Calculated properties

MgCdZnTe3 [Imm2, no. 44]
functional: rev-vdW-DF2
mean electron effective mass: 0.10 electron masses

KBiSe2 [R3m], at 3 GPa
functional: DD-RSH-CAM
calculated smallest direct gap: 2.254 eV
expt.: KBiSe2 (alloy, Fm-3m) at ambient pressure: band gap = 0.84 eV (diffuse reflectance)

BaAgGa [P4/nmm, no. 129]
functional: HSE06 hybrid DFT
formation energy: -0.3 eV per atom

LaSc3Ni8 [P3m1, no. 156]
functional: r2SCAN meta-GGA
mean Bader charge (La): 1.08 e
mean Bader charge (Sc): 1.49 e
mean Bader charge (Ni): -0.69 e

eta-Zr3Zn3O, (111)-oriented surface
functional: DFT (PBEsol)
surface energy: 1.7 J/m²

CaSn2P2 [P6_3/mmc, no. 194]
functional: r²SCAN and r²SCAN+rVV10
remark: has imaginary modes
electronic permittivity: 9.10
ionic permittivity: 3.66
refractive index: 3.02
birefringence: 0.600
reflectance below the gap: 0.252
electronic polarisability: 25.0 Å³ per formula unit

GdTaO4 [P2/c]
functional: HSE06 hybrid DFT
calculated widest gap near the Fermi level: 5.693 eV
calculated gap between filled and empty levels: 5.693 eV
largest spin moment on one atom: 6.845 μB

PdAg12Au3 [P4/mmm, no. 123]
functional: r2SCAN meta-GGA
interband ε2 (3 eV): 4.1
interband ε2 (5 eV): 4.3

zirconium triselenide [P2_1/m, no. 11], Se 3d5/2 core level
functional: HSE06 hybrid DFT
binding energy from the valence band top: 52.98 eV

ZnScN [P6_3/mmc, no. 194]
functional: r2SCAN meta-GGA
remark: the magnetic order is undecided
net magnetic moment: 0.0 μB per atom

C24H30N6O6S4 [P-1]
functional: HSE06 hybrid DFT
calculated band gap: 3.6 eV

Ti2Pt2Zn [P4/mbm]
functional: r2SCAN meta-GGA
electrons per atom (filled shells, Ti 3d): 2.9
band centre from the Fermi level (filled shells, Ti 3d): -2.40 eV
electrons per atom (filled shells, Pt 5d): 8.9
band centre from the Fermi level (filled shells, Pt 5d): -4.30 eV
electrons per atom (filled shells, Zn 3d): 10
band centre from the Fermi level (filled shells, Zn 3d): -7.23 eV

Cu2InGaS4 [I-4]
functional: r²SCANh
volume: 20 Å³ per atom

MoSb2 [Cmc21]
functional: r2SCAN meta-GGA
states at Fermi level with spin-orbit coupling: 0.15 per eV per atom

Ni2Cu3Au4 [C2/m, no. 12]
functional: r2SCAN meta-GGA
colour CIELAB (L*): 83
colour CIELAB (a*): 1
colour CIELAB (b*): 6
colour CIELAB (C*): 6

Y4CuS2 [Cmcm, no. 63]
functional: r2SCAN meta-GGA
calculated band gap: 0.0 eV